crystal; space group; case; experiment; theory; remark; result
sulvanite copper tantalum sulfide; -; -; -; DFT-r2SCAN; -; electronic permittivity by r2SCAN 5.53
Cu2CoSiS4; I-42m; (001) surface, ending in half a plane of Cu over 2 S, from the bulk band edges; -; DFT-r2SCAN; -; surface ionization energy 4.82 eV
Tl3VSe4; I-43m, no. 217; -; -; r²SCAN+rVV10 and r²SCAN; -; "elastic constant (C11) 52.5 GPa; elastic constant (C12) 15.5 GPa; elastic constant (C44) 5.0 GPa"
FeON; I4/mmm, no. 139; T = 300 K; -; DFT-r2SCAN; -; "frequency below which heat is carried (50%) 112 cm-1; frequency below which heat is carried (90%) 245 cm-1"
trilead tetraoxide; Pbam, no. 55; -; -; r²SCAN + spin-orbit coupling; -; "undoped Seebeck coefficient (a, 600 K) 301 μV/K; undoped Seebeck coefficient (a, 900 K) 197 μV/K; undoped Seebeck coefficient (b, 600 K) -272 μV/K; undoped Seebeck coefficient (b, 900 K) -161 μV/K; undoped Seebeck coefficient (c, 900 K) -91 μV/K"
Y6In5Al; Cmmm, no. 65; -; -; DFT-r2SCAN; -; "absorption of a small sphere in water (400 to 700 nm) 14 μm²/μm³; absorption of a small sphere in water (700 to 1350 nm) 3.4 μm²/μm³"
AgTa2S4; P-3m1; -; -; r²SCAN+rVV10; -; "absorption of a small sphere in water (400 to 700 nm) 6.0 μm²/μm³; absorption of a small sphere in water (700 to 1350 nm) 3.3 μm²/μm³"
SrScPd2; P4/mmm, no. 123; -; -; DFT-r2SCAN; -; states at the Fermi level 0.58 per eV per atom
Ag3AuCd; P21/m; (010) surface; -; DFT-r2SCAN; -; work function 4.52 eV
La4AuAsSe2; P2/m, no. 10; -; -; r²SCAN+rVV10; -; mean interband ε2 from 800 to 2500 nm 21
ordered RuGe0.5Si0.5; Fm-3m, no. 225; -; -; MACE-MPA-0 (machine-learned potential); without LO-TO splitting; top optical phonon 259 cm-1
InAl3P3Sb; Pmm2, no. 25; ε_biax = +1.5% in the (001) plane; -; PET-OMAD-S (machine-learned potential); -; lowest optical phonon at the zone centre (negative if imaginary) 62.20 cm⁻¹
Ca2HfZrSbP3; Pm, no. 6; -; -; HSE03+SOC; -; calculated band gap 0.00 eV
K5YbMo4O16; C2/c; -; -; DFT-r2SCAN; -; "sizes of spin moments (with spin-orbit coupling, Yb) 0.87 μB; net spin moment (with spin-orbit coupling) 0.92 μB per formula unit"
Th3P4-type trizirconium tetranitride(411) slab; -; -; -; DFT-r2SCAN; may be polar; surface energy 2.25 J/m2
TiZr2C2; Immm, no. 71; ε_biax = +1% in the (001) plane; -; DFT-PBEsol; -; "density of states within about 0.2 eV of the Fermi level 0.509 states/eV per atom; energy relative to the unstrained cell 3.688 meV/atom; mean in-plane stress, positive in tension 4.139 GPa"
cubic caesium lead bromide; Pm-3m, no. 221; ε_[110] = +1%, uniaxial; unstrained CsPbBr3 (Pnma): hole mass 0.26 m_e (angle-resolved photoelectron spectroscopy); DFT-r2SCAN; -; "hole mass (harmonic mean over directions) 0.179 m_e; energy relative to the unstrained cell 0.188 meV/atom; uniaxial stress, positive in tension 0.163 GPa"
Cs3TbBi2Te6; C2/m, no. 12; -; -; r²SCAN+rVV10; -; mean electron mass 0.46 m_e
barium triselenide; C2/m, no. 12; -; BaSe3 (P-421m): volume 28.15 Å³/atom (diffraction); r²SCAN+D3(BJ); -; volume 29.0 Å³/atom
SrCaCuGe3; Fmmm, no. 69; -; -; DFT-r2SCAN; -; volume 22.7 Å³/atom
Ba2VO4; P21/c; Se substituting for O (site 3 of 4), 1 in 16; -; vdW-DF-cx; doubtful: it includes the strain energy of another functional's geometry; substitution energy 3.24 eV
BL CoTe; -; -; -; r²SCAN+rVV10; -; "normal stiffness 42.9 GPa/nm; shear stiffness 29.1 GPa/nm; gap between the layers' outermost nuclei 3.099 Å"
yttrium dititanate; C2/m, no. 12; -; Y2Ti2O7 (Fd-3m): density 5030 kg/m³; DFT-r2SCAN; -; "energy above hull 43 meV/atom; cohesive energy 7.02 eV/atom; density 3.95 g/cm³"
WTa6; I4/mmm, no. 139; fixed WMo6 cell; -; DFT-PBEsol; doubtful; density of states within about 0.2 eV of the Fermi level 1.001 states/eV per atom